Simulation summary

Task: estimate the r²SCAN, harmonic, at constant volume result for B2 TlLi (at: M).
Answer: C_V(298 K) from r2SCAN harmonic phonons 46.8 J/(mol K)

Task: estimate the r²SCAN+rVV10, harmonic, at constant volume result for KBr2Cl [C2/m].
Answer: C_V(298 K) from r2SCAN harmonic phonons 96.8 J/(mol K)

Q: What does r²SCAN, harmonic, at constant volume give for Mg2BaP2 [I4/mmm] (element: Ba)?
A: The C_V(298 K) from r2SCAN harmonic phonons is 112.5 J/(mol K).

Q: What does r²SCAN+rVV10, harmonic, at constant volume give for PbO [Pmn21]?
A: The C_V(298 K) from r2SCAN harmonic phonons is 44.6 J/(mol K).
As measured, PbO (P4/nmm) has a heat capacity of 45.8 J/(mol K) (298.15 K, evaluated compilation).

Q: What does r²SCAN, harmonic, at constant volume give for BaB2O4 [P212121]?
A: The C_V(298 K) from r2SCAN harmonic phonons is 106.4 J/(mol K).
In the lab, BaB2O4 (β, R3c) shows a heat capacity of 109 J/(mol K) (single crystal, 298 K).

Q: What does r²SCAN, harmonic, at constant volume give for Li2O2 [P-6m2]?
A: The C_V(298 K) from r2SCAN harmonic phonons is 72.8 J/(mol K).
Experiment gives Li2O2 (P63/mmc) a heat capacity of 16.88 cal/(mol K) (298 K).

Q: What does r²SCAN, harmonic, at constant volume give for AuSc2 [Pnma] (element: Au)?
A: The C_V(298 K) from r2SCAN harmonic phonons is 71.1 J/(mol K).

Q: What does r²SCAN, harmonic, at constant volume give for BeSrRb2I6 [Cmc21]?
A: The C_V(298 K) from r2SCAN harmonic phonons is 240 J/(mol K).

Task: estimate the r²SCAN, harmonic, at constant volume result for AlVOs2 [Fm-3m].
Answer: C_V(298 K) from r2SCAN harmonic phonons 89.2 J/(mol K)

Q: What does r²SCAN, harmonic, at constant volume give for LiTaH4 [I41/amd] (element: H)?
A: The C_V(298 K) from r2SCAN harmonic phonons is 60.0 J/(mol K).

Q: What does r²SCAN, harmonic, at constant volume give for Fe4YP12 [Im-3]?
A: The C_V(298 K) from r2SCAN harmonic phonons is 352 J/(mol K).

Task: estimate the r²SCAN+rVV10, harmonic, at constant volume result for ordered Cs0.8K0.2Br [R-3m].
Answer: C_V(298 K) from r2SCAN harmonic phonons 49.4 J/(mol K)

Task: estimate the r²SCAN, harmonic, at constant volume result for CdCu2GeO4 [C222] (element: Cu) (remark: relaxed again to a b axis 10% shorter than its try's).
Answer: C_V(298 K) from r2SCAN harmonic phonons 156.0 J/(mol K)

Task: estimate the r²SCAN, harmonic, at constant volume result for ZnMg2F6 [P321].
Answer: C_V(298 K) from r2SCAN harmonic phonons 185.4 J/(mol K)

Q: What does r²SCAN, harmonic, at constant volume give for Be5MgP4 [P2/m]?
A: The C_V(298 K) from r2SCAN harmonic phonons is 193 J/(mol K).

Q: What does r²SCAN+rVV10, harmonic, at constant volume give for metatitanic acid (TiO(OH)2) [Cm]?
A: The C_V(298 K) from r2SCAN harmonic phonons is 85.8 J/(mol K).